Calculated properties

r²SCAN+rVV10 run on KAuCl3 (#12) finished: mean atomic volume = 27.2 Å³/atom
SevenNet-0 (machine-learned potential) run on LaB6 (#221) finished: mean atomic volume = 10.3 Å³/atom [experiment: volume = 10.26 Å³/atom (diffraction)]
r²SCAN run on CaIn2 (#194) finished: mean atomic volume = 27.0 Å³/atom
r²SCAN run on KV4C2O2 (#164) finished: mean atomic volume = 10.7 Å³/atom
r²SCAN run on RuV2O6 (#136) finished: mean atomic volume = 9.9 Å³/atom
GGA-PBEsol run on 2H-ZnS finished: mean atomic volume = 19.2 Å³/atom [experiment: volume = 19.81 Å³/atom (diffraction)]
r²SCAN+rVV10 run on YB3O6 (C2/c) finished: mean atomic volume = 9.5 Å³/atom
r²SCAN+rVV10 run on Cs2SiAsP (#2) finished: mean atomic volume = 33.4 Å³/atom
HSE run on Tl2Cu2SnSe4 (#21) finished: mean atomic volume = 26.8 Å³/atom
PBE0 run on LaLuO3 (R3c) finished: mean atomic volume = 15.1 Å³/atom
r²SCAN run on LaFe2P2 (I4/mmm), no spin finished: mean atomic volume = 15.8 Å³/atom
r²SCAN+U run on K2NiF5 (#19) finished: mean atomic volume = 14.2 Å³/atom